formula  space group  lab value  method  bulk over shear modulus  longitudinal sound speed [km/s]  transverse sound speed [km/s]  mean sound speed [km/s]  Debye temperature [K]  minimum lattice thermal conductivity [W/(m K)]
monoclinic barium sulfate  No. 14  BaSO4 (Pnma): longitudinal speed of sound 4.369 km/s (295 K, Voigt-Reuss-Hill average of measured elastic constants); BaSO4 (barite, Pnma): transverse speed of sound 2.27 km/s (isotropic polycrystal average)  r2SCAN  2.31  4.64  2.43  2.72  326  0.86